Values from experiment

Tm2Te5O13 (P-1, 40 atoms per cell, diffraction) was studied experimentally, and its volume of the conventional unit cell equals 604 Å³.
As measured, Mg3Ca(CO3)4 (huntite, R32, hexagonal axes, Z = 3, 299 K, X-ray diffraction) is found to have a volume of the conventional unit cell of 611 Å³.
BeCl2 (I41/acd, 96 atoms per cell, diffraction) was studied experimentally, and its volume of the conventional unit cell equals 2020 Å³.
Ce3InC (Pm-3m, 5 atoms per cell, diffraction) was studied experimentally, and its volume of the conventional unit cell equals 134 Å³.
As measured, CoNb3S6 (ordered 2s-NbS2 superstructure, P6322, Z = 2, X-ray powder diffraction) is found to have a volume of the conventional unit cell of 342 Å³.
As measured, Cs4SnO4 (P21/c, 36 atoms per cell, diffraction) is found to have a volume of the conventional unit cell of 932 Å³.
TiCo2 (MgNi2 type (C36), P63/mmc, 24 atoms per cell, X-ray diffraction) was studied experimentally, and its volume of the conventional unit cell equals 299 Å³.
As measured, FeRh (cP2, Pm-3m, 2 atoms per cell) is found to have a volume of the conventional unit cell of 27 Å³.
CCl3 (Pnma, 32 atoms per cell, 296 K, diffraction) was studied experimentally, and its volume of the conventional unit cell equals 753 Å³.
As measured, C8H5N5 (P-1, Z = 2, 293 K, diffraction) is found to have a volume of the conventional unit cell of 429 Å³.
As measured, Sb16Te3 (R-3m, hexagonal axes, Z = 3, powder, 90 K, diffraction) is found to have a volume of the conventional unit cell of 1730 Å³.
Ta5Ge3 (D8_8, P63/mcm, Z = 2) was studied experimentally, and its volume of the conventional unit cell equals 260 Å³.
LaSnPt (Pnma, Z = 4, diffraction) was studied experimentally, and its volume of the conventional unit cell equals 284 Å³.
Bi3ClO4 (C2/c, 32 atoms per cell, 293 K, diffraction) was studied experimentally, and its volume of the conventional unit cell equals 597 Å³.
CeN (NaCl type, Fm-3m, Z = 4) was studied experimentally, and its volume of the conventional unit cell equals 127 Å³.
As measured, RbLaF4 (Pnma, 24 atoms per cell, 295 K, diffraction) is found to have a volume of the conventional unit cell of 404 Å³.